Task: estimate the r²SCAN+rVV10 shifted to the HSE06 gap result for Np2MnK2Se6 in C2/m, no. 12.
Answer: theoretical offset of the absorption onset above the band gap 0.02 eV, 589 nm absorption coefficient due to k-conserving transitions 6.4 per μm and photovoltaic efficiency limit of a 0.5 μm film from direct optical transitions 24.4 %

Q: What does r²SCAN + spin-orbit coupling give for Sr5Si2As6 in Pbam, no. 55?
A: The hole-band spin splitting is 0.00 meV, the spin-splitting parameter α of the valence band is 0.00 eV Å, the spin-splitting energy ΔE (CB) is 0.00 meV and the conduction-band spin-splitting coefficient α is 0.00 eV Å.

Q: What does PET-OMat-S (machine-learned potential) give for Cu5Ag6Co in Immm, no. 71 (remark: without LO-TO splitting)?
A: The highest-frequency Γ mode without LO–TO splitting is 200 1/cm.

Task: estimate the DFT-HSE06 result for the (001) surface of EuIrSn2 in Cmcm (7.5 Å film).
Answer: net magnetic moment μ 1.76 μ_B/atom

Task: estimate the DFT-r2SCAN result for Zr9Ta4Pt in P63/mmc.
Answer: imaginary part of the interband dielectric function at 3 eV 17 and imaginary part of the interband dielectric function at 5 eV 9.5

Task: estimate the r²SCAN+rVV10 result for RuOBr2 in Immm, no. 71.
Answer: shortest Ru–O bond length 1.84 angstrom and shortest Ru–Br bond length 2.53 angstrom

Q: What does DFT-r2SCAN give for SnAu4AgMg2 in R-3m, no. 166?
A: The Ag 4d projected DOS at the Fermi level (states/eV per Ag atom) is 0.049, the Au 5d projected DOS at the Fermi level (states/eV per Au atom) is 0.054, the Sn 5s projected DOS at the Fermi level (states/eV per Sn atom) is 0.091 and the Sn 5p projected DOS at the Fermi level (states/eV per Sn atom) is 0.39.

Task: estimate the DFT-r2SCAN result for Zn2InGa4 in Immm.
Answer: imaginary part of the interband dielectric function at 3 eV 8.6 and imaginary part of the interband dielectric function at 5 eV 1.7

Q: What does r²SCAN+D3(BJ) give for orthorhombic SiSe2 in Ibam (remark: doubtful: two programs disagree under rev-vdW-DF2)?
A: The unit-cell edge length b is 9.669 angstrom.
In experiments on it, b = 9.669 Å (structure determination, on the paper's own axes).

Task: estimate the DFT-PBEsol result for Zr substituting for W in VTi2WC4 in P-1, no. 2 (1 in 4).
Answer: energy of substitution -0.80 eV

Task: estimate the DFT-r2SCAN result for bixbyite-type U2N3.
Answer: small-sphere absorption in water over the 400–700 nm range 4.8 μm²/μm³ and small-sphere absorption in water over the 700–1350 nm range 6.5 μm²/μm³

Task: estimate the r²SCAN+rVV10 result for PtSe2 on GaTe.
Answer: areal binding energy 12.94 meV Å⁻², interlayer separation 3.658 angstrom and interface dipole 0.127 eV

Q: What does DFT-r2SCAN give for Os2EuP2 in I4/mmm, no. 139?
A: The Eu-site μ_spin magnitude (incl. SOC) is 6.76 μ_B and the net spin moment with SOC is 6.83 μB per formula unit.

Task: estimate the rMS-RPBEl result for Hf4C3O in Cmmm, no. 65.
Answer: DOS near EF (about ±0.2 eV) 0.217 states/eV per atom

Task: estimate the DFT-r2SCAN result for Mn2CaGeN4 in P2_1/c, no. 14.
Answer: formation enthalpy -0.53 eV per atom

Q: What does DFT-r2SCAN give for Mg14InAl in P4/mmm?
A: The In 5s projected DOS at the Fermi level (states/eV per In atom) is 0.054, the In 5p projected DOS at the Fermi level (states/eV per In atom) is 0.55 and the Al 3p projected DOS at the Fermi level (states/eV per Al atom) is 0.60.

Q: What does DFT-r2SCAN give for Ru2VTa3 in P4/mmm, no. 123 (remark: metallic, and in good metals electrons carry most of the heat)?
A: The bulk/shear modulus ratio is 2.52, the speed of longitudinal sound waves is 5.20 km/s, the transverse wave speed cT is 2.65 km/s, the average elastic wave velocity vm is 2.97 km/s, the Debye characteristic temperature is 354 K and the κ_min is 0.93 W m⁻¹ K⁻¹.

Q: What does DFT-r2SCAN give for the (210) surface of A15 Nb3Sb?
A: The work function Φ is 4.11 eV.

Q: What does r²SCAN+U give for Sr4FeSbO8 in Cmmm?
A: The shortest Sb–O bond length is 1.96 angstrom, the shortest Fe–O bond length is 2.01 angstrom and the shortest Sr–O bond length is 2.42 angstrom.

Task: estimate the DFT-r2SCAN result for TaBa2O3N in Cmcm, no. 63.
Answer: magnitude of e²qQ/h at the Ta site 261 MHz, highest nuclear quadrupole resonance frequency of tantalum 50.2 MHz, principal component of the electric field gradient at the nitrogen site -2.54 ×10²¹ V/m², ηQ(N) 0.20, magnitude of e²qQ/h at the N site 1.25 MHz and highest nuclear quadrupole resonance frequency of nitrogen 1.00 MHz

Task: estimate the DFT-r2SCAN result for CuPd6Ni2 in Fmmm, no. 69.
Answer: saturation magnetisation μ_0M_s 0.34 T

Task: estimate the r²SCAN+rVV10 result for PbBiBr5 in P21/m.
Answer: shortest Bi–Br bond length 2.88 angstrom and shortest Pb–Br bond length 3.00 angstrom

Q: What does DFT-r2SCAN give for CoLi7N4 in P4_2/nmc, no. 137?
A: The ΔE_hull is 0.0 meV/atom, the energy of cohesion is 3.34 eV per atom and the crystal density is 2.56 g/cm3.

Q: What does r²SCAN+rVV10 give for the Y(0001)/NbB(010) interface?
A: The ideal work of separation is 3.32 J m⁻², the metal–substrate work of adhesion Wa (not exceeding 2σ_metal) is 2.42 J m⁻², the Young contact angle θY is 0 ° and the interface spacing is 2.25 angstrom.